Computed values

## zincblende GaP
GGA-PBEsol results
⟨ε_∞⟩: 10.64
polarization-averaged long-wavelength refractive index: 3.261
optical anisotropy Δn (n_e − n_o): 0.000
measured: electronic permittivity = 9.2 (single crystal), refractive index = 3.3 (at 650 nm)

## Li2PdCl6 in R-3
HSE06+D3 results
net magnetization: 0.00 Bohr magnetons per atom

## Tl3PbCl5 in P212121
HSE results
theoretical band gap: 4.07 eV

## Th3Zr2BBi3 in P63/mcm
r²SCAN+rVV10 results
formation energy: -0.63 eV per atom

## Sr3Co(CN)3 in P63/m, temperature: 300
r²SCAN results
κ_L along the highest-κ direction at 300 K (r2SCAN, BTE): 2.89 W/(m K)
smallest eigenvalue of the κ_L tensor at 300 K (r2SCAN-BTE): 1.78 W/(m K)
ratio of maximum to minimum directional lattice thermal conductivity at 300 K from the Boltzmann transport equation with the r2SCAN functional: 1.63
κ_L (avg., isotopically pure, 300 K, r2SCAN-BTE): 2.16 W/(m K)
wave-like tunneling fraction of the lattice thermal conductivity at 300 K calculated with r2SCAN: 13 %
four-phonon contribution to the total scattering rate of heat-carrying phonons at 300 K (BTE, r2SCAN): 31 %

## Ta3VRu2 in Cmmm
GGA-PBE results
V/N: 15.8 Å³ per atom

## IrGeP in Pmn21
r²SCAN+rVV10 results
net magnetization: 0.00 Bohr magnetons per atom

## LaPtIn in P-62m
isotropic Eliashberg theory in r²SCAN results
isotropic Eliashberg T_c: 1.5 K

## BaPdH2 in P42/mmc
r²SCAN results
formation energy: -0.52 eV per atom

## MgHfSi2O7 in C2
GGA-PBE results
direction-averaged hole mass m_h (harmonic mean): 2.593 m_e
G_H: 66.98 GPa
E_Hill: 173.6 GPa

## Ta2Cr3Si in P63/mmc
r²SCAN results
mass per unit volume: 11.13 g/cm³
formation energy with respect to competing phases: 22 meV atom⁻¹
cohesive energy: 5.46 eV per atom
N(E_F): 0.31 per eV per atom

## β-GaSe in P63/mmc
r²SCAN results
ion-clamped dielectric constant (r²SCAN): 7.09
measured: electronic permittivity = 7.44 (hexagonal, in the basal plane)

## MoP in P-6m2, under 2 GPa
vdW-DF-C09 results
V/N: 14.2 Å³ per atom
measured: MoP (P-6m2) at ambient pressure: volume = 14.35 Å³/atom (diffraction)

## MgBeAl2 in Cmcm
r²SCAN results
net magnetization: 0.00 Bohr magnetons per atom

## CuAu-ordered InGaP2 in P-4m2
GW (G0W0@PBE) results
theoretical band gap: 1.62 eV
measured: Ga0.5In0.5P (alloy, F-43m): band gap = 1.85 eV (direct)

## Ge2Sn in I41/amd
GGA-PBEsol results
incompressibility: 56 GPa